Calculated properties

crystal & space group & system & expt. & theory & remark & top optical phonon [cm-1] \\
\hline
LuScNb2O8 & Cm & on the lattice of LuAlNb2O8 & - & MACE-MPA-0 (machine-learned potential) & without LO-TO splitting & 897 \\
orthorhombic zinc monoantimonide & Pbca & - & highest zone-centre phonon 195 cm⁻¹ (orthorhombic, single crystal, infrared reflectivity) & r2SCAN & without LO-TO splitting & 196 \\
ZrGa₂ & Cmcm & - & - & HSE06 & without LO-TO splitting & 253 \\
CuMgVO₄ & Cmcm & - & - & r2SCAN & without LO-TO splitting & 853 \\
vacancy-ordered double perovskite caesium hexachloroplatinate & - & - & highest zone-centre phonon 335 cm⁻¹ (powder, Raman) & PBEsol & without LO-TO splitting & 334 \\
CsLiGeF₆ & P312 & - & - & PBEsol & without LO-TO splitting & 581 \\
Co₄Ni & Immm & - & - & EAM (force field) & without LO-TO splitting & 301 \\
NbNi & P4/mmm & - & - & PET-OMat-S (machine-learned potential) & without LO-TO splitting & 233 \\
Sn₄ZnTe₅ & I4 & - & - & PET-OMat-S (machine-learned potential) & without LO-TO splitting & 139 \\
SrYSi & P4/nmm & - & - & MACE-MPA-0 (machine-learned potential) & without LO-TO splitting & 201 \\
Cs₂TiSe₃ & Cmcm & - & - & HSE06 & without LO-TO splitting & 360 \\
AgVO₃ (silver metavanadate) & Pm & - & AgVO3 (C2/c): highest zone-centre phonon 930 cm⁻¹ (powder, ATR-FTIR) & r²SCAN+U & without LO-TO splitting & 860 \\